## TaWTiRu (space group F-43m)
PBE results
N(E) within ~0.2 eV of E<sub>F</sub>: 0.546 states/eV per atom
average v<sub>F</sub>: 4.694 10⁵ m/s

## LiRhIn<sub>2</sub> (space group Fm-3m)
LDA results
N(E) within ~0.2 eV of E<sub>F</sub>: 0.355 states/eV per atom
average v<sub>F</sub>: 9.247 10⁵ m/s

## sodium auride (space group Fd-3m)
PBEsol results
N(E) within ~0.2 eV of E<sub>F</sub>: 0.311 states/eV per atom
average v<sub>F</sub>: 7.490 10⁵ m/s
polarization-averaged intraband plasma energy: 5.342 eV
orientationally averaged ρλ figure of merit: 15.54 10⁻¹⁶ Ω m²

## lutecium (space group P6<sub>3</sub>/mmc)
PBE results
N(E) within ~0.2 eV of E<sub>F</sub>: 1.703 states/eV per atom
average v<sub>F</sub>: 3.039 10⁵ m/s

## CaPd2 (space group Fd-3m), on the lattice of CaAl2
LDA results
N(E) within ~0.2 eV of E<sub>F</sub>: 0.598 states/eV per atom

## Sb<sub>3</sub>AlP<sub>4</sub> (space group P-4m2), on the lattice of In3AlP4
r2SCAN results
N(E) within ~0.2 eV of E<sub>F</sub>: 0.414 states/eV per atom

## SiHfCN (space group P4/mmm)
r2SCAN results
N(E) within ~0.2 eV of E<sub>F</sub>: 0.259 states/eV per atom
average v<sub>F</sub>: 8.736 10⁵ m/s

## delta′-NbN (space group P63/mmc), +2.4% biaxial strain in the (0001) plane
revPBE results
N(E) within ~0.2 eV of E<sub>F</sub>: 0.237 states/eV per atom
average v<sub>F</sub>: 4.811 10⁵ m/s

## Li2CGe (space group P63/mmc)
AM05 results
remark: doubtful
N(E) within ~0.2 eV of E<sub>F</sub>: 0.385 states/eV per atom

## ordered Mg<sub>0.5</sub>Cd<sub>0.5</sub>Ag (space group Fm-3m)
PBEsol results
N(E) within ~0.2 eV of E<sub>F</sub>: 0.262 states/eV per atom
average v<sub>F</sub>: 13.76 10⁵ m/s
shear modulus (VRH average): 24.82 GPa
polycrystalline Young's modulus (Hill): 67.96 GPa
elastic constant C<sub>11</sub>: 93.86 GPa
elastic constant C<sub>12</sub>: 82.79 GPa

## cubic titanium(II) hydride, +2% biaxial strain in the (001) plane
AM05 results
N(E) within ~0.2 eV of E<sub>F</sub>: 0.435 states/eV per atom
polarization-averaged intraband plasma energy: 3.069 eV
basal-plane Drude plasma energy ħω_p: 3.036 eV
unscreened plasma frequency along c: 3.134 eV
orientationally averaged ρλ figure of merit: 14.65 10⁻¹⁶ Ω m²
ρ<sub>0λ</sub> within the basal plane: 14.92 10⁻¹⁶ Ω m²

## HfWRuC (space group P-6m2)
PBE results
N(E) within ~0.2 eV of E<sub>F</sub>: 0.489 states/eV per atom

## rock-salt titanium(III) nitride (space group Fm-3m), -3.6% uniaxial strain along [110], other dimensions held
PBEsol results
N(E) within ~0.2 eV of E<sub>F</sub>: 0.384 states/eV per atom
average v<sub>F</sub>: 7.500 10⁵ m/s
polarization-averaged intraband plasma energy: 8.144 eV
orientationally averaged ρλ figure of merit: 5.835 10⁻¹⁶ Ω m²
total energy per atom referenced to zero strain: 22.33 meV per atom
σ<sub>uniaxial</sub> (tensile > 0): -22.51 GPa
measured: unstrained TiN (Fm-3m): plasma energy = 7 eV

## B2 RuAl (space group Pm-3m), -2.25% biaxial strain in the (111) plane, other dimensions held
PBEsol results
N(E) within ~0.2 eV of E<sub>F</sub>: 0.728 states/eV per atom
average v<sub>F</sub>: 5.960 10⁵ m/s
polarization-averaged intraband plasma energy: 8.233 eV
basal-plane Drude plasma energy ħω_p: 8.284 eV
unscreened plasma frequency along c: 8.129 eV
orientationally averaged ρλ figure of merit: 5.319 10⁻¹⁶ Ω m²

## nickel disilicide (space group Fm-3m), at 4 GPa
PBEsol results
N(E) within ~0.2 eV of E<sub>F</sub>: 0.291 states/eV per atom
average v<sub>F</sub>: 6.422 10⁵ m/s
polarization-averaged intraband plasma energy: 5.420 eV
orientationally averaged ρλ figure of merit: 13.20 10⁻¹⁶ Ω m²
measured: NiSi2 (Fm-3m) at ambient pressure: plasma energy = 4.6 eV

## TiTa<sub>3</sub>Al<sub>2</sub>C<sub>2</sub> (space group P3m1), on the lattice of TiW3Al2C2
BLYP results
N(E) within ~0.2 eV of E<sub>F</sub>: 0.322 states/eV per atom

## ordered Ge<sub>0.75</sub>Sn<sub>0.25</sub> (space group P-4m2)
AM05 results
N(E) within ~0.2 eV of E<sub>F</sub>: 0.054 states/eV per atom

## W2IrPt (space group Pmm2)
PBEsol results
N(E) within ~0.2 eV of E<sub>F</sub>: 0.474 states/eV per atom
average v<sub>F</sub>: 5.529 10⁵ m/s
shear modulus (VRH average): 196.9 GPa
polycrystalline Young's modulus (Hill): 496.8 GPa
polarization-averaged intraband plasma energy: 5.408 eV
orientationally averaged ρλ figure of merit: 10.36 10⁻¹⁶ Ω m²

## Ni<sub>2</sub>PI (space group Cm)
PBE+SOC results
N(E) within ~0.2 eV of E<sub>F</sub>: 0.664 states/eV per atom

## indium(II) telluride (space group Fm-3m), at 6 GPa
PBEsol results
N(E) within ~0.2 eV of E<sub>F</sub>: 0.402 states/eV per atom
average v<sub>F</sub>: 11.34 10⁵ m/s
polarization-averaged intraband plasma energy: 7.514 eV
orientationally averaged ρλ figure of merit: 10.88 10⁻¹⁶ Ω m²

## TiWN<sub>2</sub> (space group P-6m2), on the lattice of HfWN2
WC results
N(E) within ~0.2 eV of E<sub>F</sub>: 0.148 states/eV per atom

## Ti<sub>2</sub>Te<sub>2</sub>P, freestanding sheet, two layers, parallel, Te over Te
rev-vdW-DF2 results
N(E) within ~0.2 eV of E<sub>F</sub>: 0.481 states/eV per atom

## ordered Si<sub>2.5</sub>Ge<sub>0.5</sub>C<sub>2</sub> (space group R3m), at 5 GPa
GFN1-xTB (tight binding) results
N(E) within ~0.2 eV of E<sub>F</sub>: 0.166 states/eV per atom

## GeBiSbSe<sub>4</sub>, freestanding sheet, two layers, parallel, Se over a deeper Se
rev-vdW-DF2 results
N(E) within ~0.2 eV of E<sub>F</sub>: 0.120 states/eV per atom

## AuIn<sub>2</sub> (space group Fm-3m), at 1 GPa
PBE results
N(E) within ~0.2 eV of E<sub>F</sub>: 0.342 states/eV per atom
average v<sub>F</sub>: 11.43 10⁵ m/s

## ordered Zr<sub>0.5</sub>Ti<sub>0.5</sub>Br, freestanding sheet
r2SCAN results
N(E) within ~0.2 eV of E<sub>F</sub>: 0.563 states/eV per atom

## Ti2InC (space group P63/mmc), +1% biaxial strain in the (0001) plane
r2SCAN results
N(E) within ~0.2 eV of E<sub>F</sub>: 0.294 states/eV per atom
total energy per atom referenced to zero strain: 3.227 meV per atom
average in-plane stress (tensile positive): 3.378 GPa

## C15 CaPt2 (space group Fd-3m)
PBE results
N(E) within ~0.2 eV of E<sub>F</sub>: 0.702 states/eV per atom

## face-centered cubic gold
PBEsol results
N(E) within ~0.2 eV of E<sub>F</sub>: 0.283 states/eV per atom
average v<sub>F</sub>: 13.39 10⁵ m/s
shear modulus (VRH average): 24.67 GPa
polycrystalline Young's modulus (Hill): 70.72 GPa
elastic constant C<sub>11</sub>: 194.8 GPa
elastic constant C<sub>12</sub>: 167.5 GPa
measured: shear modulus = 27.9 GPa (fcc), Young's modulus = 80 GPa, C11 = 186 GPa (fcc, single crystal, 298 K), C12 = 157 GPa (fcc, single crystal, 298 K)

## fluorite-type PtSn<sub>2</sub>, +3% uniaxial strain along [111]
LDA results
N(E) within ~0.2 eV of E<sub>F</sub>: 0.361 states/eV per atom
average v<sub>F</sub>: 8.547 10⁵ m/s

## Cu3Au-type Pt<sub>3</sub>Sn
PBEsol results
N(E) within ~0.2 eV of E<sub>F</sub>: 0.296 states/eV per atom
average v<sub>F</sub>: 3.161 10⁵ m/s
polarization-averaged intraband plasma energy: 2.358 eV
orientationally averaged ρλ figure of merit: 30.51 10⁻¹⁶ Ω m²

## AlB2-type TiB2 (space group P6/mmm), -1% biaxial strain in the (0001) plane
PBE results
N(E) within ~0.2 eV of E<sub>F</sub>: 0.132 states/eV per atom
polarization-averaged intraband plasma energy: 3.749 eV
basal-plane Drude plasma energy ħω_p: 3.832 eV
unscreened plasma frequency along c: 3.577 eV
orientationally averaged ρλ figure of merit: 22.13 10⁻¹⁶ Ω m²
ρ<sub>0λ</sub> within the basal plane: 20.56 10⁻¹⁶ Ω m²